* Au2AgGa in I4/mmm: PBEsol (remark: doubtful: the cell is unstable against strain in DFT) second-order elastic constant C11 119.8 GPa, second-order elastic constant C12 154.8 GPa, second-order elastic constant C13 123.0 GPa, second-order elastic constant C33 144.6 GPa, second-order elastic constant C44 28.78 GPa
* TaHfF6 in Fm-3m: PBEsol (remark: doubtful: the cell is unstable against strain in DFT) second-order elastic constant C11 286.8 GPa, second-order elastic constant C12 20.14 GPa, second-order elastic constant C44 -13.40 GPa
* LiN3 in C2/m: BEEF-vdW (remark: from a calculation that gave no moduli) second-order elastic constant C11 54.6 GPa, second-order elastic constant C12 19.5 GPa, second-order elastic constant C13 8.1 GPa, second-order elastic constant C33 142 GPa, second-order elastic constant C44 0.1 GPa, second-order elastic constant C66 12.8 GPa
* WZr4 in I4/m: EAM (force field) second-order elastic constant C11 164.2 GPa, second-order elastic constant C12 52.67 GPa, second-order elastic constant C13 112.2 GPa, second-order elastic constant C33 178.4 GPa, second-order elastic constant C44 75.76 GPa
* C15 HfV2 in Fd-3m: r2SCAN+rVV10 (remark: in the listed cell's axes, as a mean over any domains of the calculated I4_122 structure) second-order elastic constant C11 177 GPa, second-order elastic constant C12 95.6 GPa, second-order elastic constant C13 95.6 GPa, second-order elastic constant C33 177 GPa, second-order elastic constant C44 27.8 GPa, second-order elastic constant C66 27.8 GPa; vs experiment: C11 128 GPa (Laves C15, 200 K), C12 102 GPa (Laves C15, 200 K), C44 17 GPa (200 K, sound velocity)
* ordered Rb0.8Li0.2H in R-3m: PET-MAD-S 1.6+D3(BJ) (machine-learned potential) (remark: doubtful: the cell is unstable against strain in DFT) second-order elastic constant C11 9.53 GPa, second-order elastic constant C12 25.50 GPa, second-order elastic constant C13 9.64 GPa, second-order elastic constant C33 32.55 GPa, second-order elastic constant C44 14.84 GPa
* Rb2AgIrCl6 in P-3m1: PET-OMat-S (machine-learned potential) second-order elastic constant C11 16.72 GPa, second-order elastic constant C12 5.14 GPa, second-order elastic constant C13 -2.30 GPa, second-order elastic constant C33 7.57 GPa, second-order elastic constant C44 -2.26 GPa
* face-centered tetragonal In: PET-OMat-S (machine-learned potential) (remark: doubtful: the cell's symmetry or starting geometry may have kept it from a lower structure) second-order elastic constant C11 55.72 GPa, second-order elastic constant C12 17.97 GPa, second-order elastic constant C13 31.09 GPa, second-order elastic constant C33 48.54 GPa, second-order elastic constant C44 22.05 GPa; vs experiment: C11 44.5 GPa (single crystal, 293 K), C12 39.5 GPa (single crystal, 293 K), C13 40.5 GPa (single crystal, 293 K), C33 44.4 GPa (single crystal, 293 K), C44 6.55 GPa (single crystal, 293 K)
* C16 NiZr2: B3LYP (remark: from a calculation that gave no moduli) second-order elastic constant C11 148 GPa, second-order elastic constant C12 147 GPa, second-order elastic constant C13 80.7 GPa, second-order elastic constant C33 156 GPa, second-order elastic constant C44 14.2 GPa, second-order elastic constant C66 -0.2 GPa; vs experiment: C11 159 GPa (CuAl2 (C16) type), C12 128.2 GPa (single crystal, 293 K), C13 85.7 GPa (single crystal, 293 K), C33 147 GPa (CuAl2 (C16) type), C44 24 GPa (CuAl2 (C16) type), C66 9.66 GPa (single crystal, 293 K)
* Sn4AuPd in P4/mmm: SevenNet-l3i5 (machine-learned potential) second-order elastic constant C11 71.51 GPa, second-order elastic constant C12 61.13 GPa, second-order elastic constant C13 49.57 GPa, second-order elastic constant C33 68.84 GPa, second-order elastic constant C44 -4.23 GPa
* ZnCs4As2 in R-3m: MACE-MPA-0+D3(BJ) (machine-learned potential) second-order elastic constant C11 17.78 GPa, second-order elastic constant C12 5.41 GPa, second-order elastic constant C13 7.69 GPa, second-order elastic constant C33 24.57 GPa, second-order elastic constant C44 -5.63 GPa